DFT results

Formula  Space group  Theory  Result  experiment
Ba2ZrGeO6  Fm-3m, cubic  HSE06  calculated Eg^dir 5.65 eV  -
YBiO2Br2  Pmma, orthorhombic  HSE06  calculated Eg^dir 4.83 eV  -
titanium orthosilicate (TiSiO4)  P63mc, hexagonal  HSE06  calculated Eg^dir 5.85 eV  -
SnP2S6  C2, monoclinic  HSE06  calculated Eg^dir 2.59 eV; calculated band-gap energy (incl. SOC) 2.54 eV  SnP2S6 (layered rhombohedral R3): band gap = 2.3 eV (single crystal, UV-Vis-NIR transmission)
lithium scandium oxide (LiScO2)  I41/amd, tetragonal  HSE06  calculated Eg^dir 5.79 eV  -
GaN4O4F7  P1, triclinic  HSE06  calculated Eg^dir 4.90 eV  -
HfZrBr4  P21/m, monoclinic  HSE06  calculated Eg^dir 0.97 eV  -
permingeatite (Cu3SbSe4)  -  HSE06  calculated Eg^dir 0.28 eV; theoretical density 5.68 g/cm³; energy above the convex hull of competing phases -31 meV/atom  band gap = 0.3 eV, density = 6 g/cm³ (298 K, pycnometric)
manganese(II) pyroarsenate (Mn2As2O7)  C2/m, monoclinic  HSE06  calculated Eg^dir 3.34 eV  -
tetragonal CsAgCl2  -  HSE06  calculated Eg^dir 4.04 eV  -
RbAlW2O8  P-3m1  PBE0  calculated Eg^dir 7.19 eV; theoretical density 4.84 g/cm³  -
BeCO3  Pma2  PBE0  calculated Eg^dir 8.84 eV; theoretical density 2.24 g/cm³; energy above the convex hull of competing phases 6 meV/atom  -
Co2Mn3O8  Pmn21, orthorhombic  r2SCAN  calculated Eg^dir 0.90 eV  -
Ca2Cd2P2Te  R-3m  HSE06  calculated Eg^dir 1.81 eV  -
SiOS  Cmc21, orthorhombic  HSE06  calculated Eg^dir 5.75 eV  -
Li3TlO2  C2/m, monoclinic  r2SCANh  calculated Eg^dir 2.33 eV; theoretical density 5.71 g/cm³; energy above the convex hull of competing phases 23 meV/atom  -
barium bromide iodide (BaIBr)  Pnma, orthorhombic  HSE06  calculated Eg^dir 4.44 eV  optical gap = 5.35 eV (exciton peak in VUV luminescence excitation spectrum)
Rb2PoF6  Fm-3m, cubic  PBE0  calculated Eg^dir 7.12 eV; theoretical density 4.19 g/cm³; energy above the convex hull of competing phases 86 meV/atom  -
LiSrP  P4/nmm, tetragonal  HSE06  calculated Eg^dir 1.51 eV  -
PbZnF6  R-3, rhombohedral  r2SCAN+U  calculated Eg^dir 2.55 eV  -
AgBiSBr2  Cmcm, orthorhombic  HSE06  calculated Eg^dir 1.32 eV  -
Ra3Ba3Sb2N2  P-6m2, hexagonal  HSE06  calculated Eg^dir 1.52 eV  -
NaMgFeF6  Pmma, orthorhombic  r2SCAN+U  calculated Eg^dir 3.93 eV  -
CrVAs2O6  P-31c, trigonal  r2SCAN+rVV10  calculated Eg^dir 0.84 eV  -
AgBiP2Se6  R-3, rhombohedral  HSE06  calculated Eg^dir 2.33 eV  smallest direct gap = 1.67 eV (at 20 K, by thermoreflectance, on a thin flake)
LAH (LiAlH4)  P21/c, monoclinic  PBE0  calculated Eg^dir 6.19 eV; theoretical density 1.25 g/cm³  LiAlH4 (monoclinic, P21/c): density = 0.92 g/cm³ (298 K)
ZnBeGe2N4  P-42m, tetragonal  r2SCANh  calculated Eg^dir 3.45 eV; theoretical density 5.64 g/cm³; energy above the convex hull of competing phases 68 meV/atom  -
matlockite-type BaIF  P4/nmm  HSE06  calculated Eg^dir 4.99 eV  -
GdBrCl  R3m, rhombohedral  r2SCAN+rVV10  calculated Eg^dir 1.38 eV  -
Cs3KHBr5  P-62m, hexagonal  HSE06  calculated Eg^dir 5.67 eV  -
Rb2LiScF6  P4/mmm, tetragonal  HSE06  calculated Eg^dir 7.20 eV  -
inverse spinel copper(II) ferrite  Imma, orthorhombic  HSE06  calculated Eg^dir 2.65 eV; theoretical density 5.38 g/cm³; energy above the convex hull of competing phases 10 meV/atom  CuFe2O4 (phase not stated): density = 5.42 g/cm³ (X-ray density)